{"formula": "AgInSnS4", "sg": "Imma", "xc": "DD-r2SCANH with spin-orbit coupling", "theoretical band gap [eV]": 1.65}
{"formula": "tetragonal FePt(001)/β-ThCl4(001) interface", "xc": "r2SCAN+rVV10", "shortest distance across [Å]": 2.44, "interface dipole [eV]": 0.33}
{"formula": "Al2C3N6", "sg": "R-3c, rhombohedral", "case": "electron transport", "xc": "HSE06 with spin–orbit coupling", "Seebeck coefficient at 300 K (doping 1e+18 per cm³) [μV/K]": -486, "Seebeck coefficient at 300 K (doping 1e+19 per cm³) [μV/K]": -290, "Seebeck coefficient at 300 K (doping 1e+20 per cm³) [μV/K]": -118, "Seebeck coefficient at 300 K (doping 1e+21 per cm³) [μV/K]": -33}
{"formula": "V2RhPd6", "sg": "C2/m", "xc": "DFT (r2SCAN)", "volume [Å³/atom]": 14.4}
{"formula": "SrAl2O4", "sg": "P63", "xc": "hybrid DFT (HSE06)", "theoretical least direct gap [eV]": 5.83, "theoretical band gap with spin-orbit coupling [eV]": 5.83, "experiment": "SrAl2O4 (P21): optical gap 6.5 eV (onset of fundamental absorption in VUV spectra), band gap 6.5 eV"}
{"formula": "Sn3Co2La7", "sg": "Cmmm, orthorhombic", "xc": "DFT (r2SCAN)", "absorption of a small sphere in water (400 to 700 nm) [μm²/μm³]": 15, "absorption of a small sphere in water (700 to 1350 nm) [μm²/μm³]": 5.1}
{"formula": "Sn2MgK2S6", "sg": "C2/m, monoclinic", "xc": "r2SCAN+rVV10 shifted to the HSE06 gap", "onset of direct absorption at 1 per μm [eV]": 3.21, "theoretical onset above band gap [eV]": 0.49, "onset of direct absorption at 10 per μm [eV]": 3.56, "direct absorption at 589 nm [per μm]": 0.00, "efficiency of an ideal solar cell 0.5 μm thick by direct absorption [%]": 2.6}
{"formula": "PaP2", "sg": "P4/nmm, tetragonal", "xc": "DFT (r2SCAN)", "interband ε2 (0.5 eV)": 26, "interband ε2 (0.75 eV)": 16, "interband ε2 (1 eV)": 15, "interband ε2 (1.25 eV)": 15, "interband ε2 (1.5 eV)": 16, "interband ε2 (2 eV)": 22}
{"formula": "Cu5Ca4Si3", "sg": "Cm, monoclinic", "xc": "DFT (r2SCAN)", "formation energy [eV/atom]": -0.35}
{"formula": "AuCaSb", "sg": "P6_3mc, hexagonal", "case": "-1.2% [1-100] uniaxial strain", "xc": "PET-OMat-S (machine-learned potential)", "remark": "without LO-TO splitting", "highest zone-center phonon [cm-1]": 190}
{"formula": "Sr2AuBiO6", "sg": "C2/m", "case": "-0.8% biaxial strain in the (010) plane", "xc": "DFT-PBEsol", "lowest optical phonon at the zone centre (negative if imaginary) [cm⁻¹]": 70.20, "mean electronic relative permittivity": 5.522, "long-wavelength refractive index (mean over directions)": 2.350}
{"formula": "ZnCu2RhY4", "sg": "R-3m, rhombohedral", "xc": "DFT (r2SCAN)", "width of hyperbolic range [eV]": 0.00, "mean interband ε2 from 800 to 2500 nm": 31}